When tetragonal Rh2BaB2 [I4/mmm, #139] is calculated with r²SCAN, the cell volume per atom is 17.5 Å³ per atom. As measured, Rh2BaB2 (I4/mmm) has a volume of 17.24 Å³/atom (diffraction).
We ran GGA-PBEsol on hexagonal MoTiPa4 [P6/mmm, #191] and found that its cell volume per atom is 20.2 Å³ per atom.